Computed values

## L10 PtNi, double counting: fixed, bands: r2scan, kelvin: 600
r2SCAN+DMFT at 600 K with a fixed double counting, paramagnetic results
paramagnetic DMFT band gap: 0.0 eV
ratio of the DMFT effective mass to the band mass: 1.48
Sommerfeld parameter γ per f.u. in dynamical mean-field theory (DMFT): 9.1 mJ/(mol K²)
maximum persistent local magnetic moment along one axis in the paramagnetic state (DMFT): 0.23 μB
max. local √⟨m_z²⟩ (DMFT): 1.05 μB
measured: Pt0.5Ni0.5 (alloy, disordered fcc, Fm-3m): band gap 0 eV (a metal, no gap), Sommerfeld coefficient 12.81 mJ/(mol K²) (polycrystal, disordered, low-temperature specific heat)

## LaFe4Sb12 (space group Im-3), u: 4.3, j: 0.62, double counting: fixed, bands: r2scan, kelvin: 600
r2SCAN+DMFT at 600 K with U = 4.3 eV, J = 0.62 eV and a fixed double counting, paramagnetic results
paramagnetic DMFT band gap: 0.0 eV
ratio of the DMFT effective mass to the band mass: 1.30
Sommerfeld parameter γ per f.u. in dynamical mean-field theory (DMFT): 41.1 mJ/(mol K²)
maximum persistent local magnetic moment along one axis in the paramagnetic state (DMFT): 0.29 μB
max. local √⟨m_z²⟩ (DMFT): 1.567 μB
measured: LaFe4Sb12 (Im-3): band gap 0 eV (a metal, no gap), Sommerfeld coefficient 122.1 mJ/(mol K²) (at low temperatures, by thermal-relaxation calorimetry, on a polycrystal)

## titanium monoboride (space group Pnma)
PBEsol+DMFT at 600 K with a fixed double counting, paramagnetic results
paramagnetic DMFT band gap: 0.0 eV
ratio of the DMFT effective mass to the band mass: 1.18
Sommerfeld parameter γ per f.u. in dynamical mean-field theory (DMFT): 2.7 mJ/(mol K²)
max. local √⟨m_z²⟩ (DMFT): 1.58 μB
maximum persistent local magnetic moment along one axis in the paramagnetic state (DMFT): 0.11 μB
measured: band gap 0 eV (a metal, no gap), Sommerfeld coefficient 2.96 mJ/(mol K²)

## divanadium carbide (space group P-3m1)
r2SCAN+DMFT at 600 K with a fixed double counting, paramagnetic results
paramagnetic DMFT band gap: 0.0 eV
ratio of the DMFT effective mass to the band mass: 1.19
Sommerfeld parameter γ per f.u. in dynamical mean-field theory (DMFT): 2.8 mJ/(mol K²)
max. local √⟨m_z²⟩ (DMFT): 1.74 μB
maximum persistent local magnetic moment along one axis in the paramagnetic state (DMFT): 0.03 μB
measured: VC0.5 (alloy, orthorhombic, Pbcn): band gap 0 eV (a metal, no gap), Sommerfeld coefficient 2.27 mJ/(mol K²)

## FeSc3C4 (space group Immm), double counting: fixed, bands: pbesol, kelvin: 600
PBEsol+DMFT at 600 K with a fixed double counting, paramagnetic results
paramagnetic DMFT band gap: 0.0 eV
ratio of the DMFT effective mass to the band mass: 1.44
Sommerfeld parameter γ per f.u. in dynamical mean-field theory (DMFT): 10.9 mJ/(mol K²)
maximum persistent local magnetic moment along one axis in the paramagnetic state (DMFT): 0.50 μB
max. local √⟨m_z²⟩ (DMFT): 1.80 μB
measured: FeSc3C4 (Immm): band gap 0 eV (a metal, no gap), Sommerfeld coefficient 16.96 mJ/(mol K²)

## ruthenium dioxide (space group Pbcn), double counting: following, bands: pbesol, kelvin: 600
PBEsol+DMFT at 600 K, paramagnetic results
paramagnetic DMFT band gap: 0.0 eV
ratio of the DMFT effective mass to the band mass: 1.67
Sommerfeld parameter γ per f.u. in dynamical mean-field theory (DMFT): 10.3 mJ/(mol K²)
maximum persistent local magnetic moment along one axis in the paramagnetic state (DMFT): 0.64 μB
max. local √⟨m_z²⟩ (DMFT): 1.70 μB
measured: RuO2 (P42/mnm): Sommerfeld coefficient 5.13 mJ/(mol K²) (from 1.1 to 10 K, from the heat capacity, on a single crystal); RuO2 (rutile, P42/mnm): band gap 0 eV (metallic, no gap)

## Ni2TlS2 (space group I4/mmm), double counting: fixed, bands: r2scan, kelvin: 600
r2SCAN+DMFT at 600 K with a fixed double counting, paramagnetic results
paramagnetic DMFT band gap: 0.0 eV
ratio of the DMFT effective mass to the band mass: 1.43
Sommerfeld parameter γ per f.u. in dynamical mean-field theory (DMFT): 12.7 mJ/(mol K²)
maximum persistent local magnetic moment along one axis in the paramagnetic state (DMFT): 0.14 μB
max. local √⟨m_z²⟩ (DMFT): 1.04 μB
measured: Ni2TlS2 (I4/mmm): Sommerfeld coefficient 30.55 mJ/(mol K²) (below 6 K, from the heat capacity, on a single crystal); Ni2TlS2 (ThCr2Si2-type tetragonal, I4/mmm): band gap 0 eV (metallic, no gap)

## CuRh4 (space group R-3m)
PBEsol+DMFT at 600 K with a fixed double counting, paramagnetic results
paramagnetic DMFT band gap: 0.0 eV
ratio of the DMFT effective mass to the band mass: 1.22
Sommerfeld parameter γ per f.u. in dynamical mean-field theory (DMFT): 15.9 mJ/(mol K²)
max. local √⟨m_z²⟩ (DMFT): 1.31 μB
maximum persistent local magnetic moment along one axis in the paramagnetic state (DMFT): 0.14 μB
measured: Rh0.8Cu0.2 (alloy, Fm-3m): Sommerfeld coefficient 2.7 mJ/(mol K²) (low-temperature heat capacity)

## ε-cobalt monosilicide, double counting: fixed, bands: r2scan, kelvin: 600
r2SCAN+DMFT at 600 K with a fixed double counting, paramagnetic results
paramagnetic DMFT band gap: 0.0 eV
ratio of the DMFT effective mass to the band mass: 1.28
Sommerfeld parameter γ per f.u. in dynamical mean-field theory (DMFT): 0.9 mJ/(mol K²)
maximum persistent local magnetic moment along one axis in the paramagnetic state (DMFT): 0.05 μB
measured: CoSi (B20, P213): Sommerfeld coefficient 1.1 mJ/(mol K²)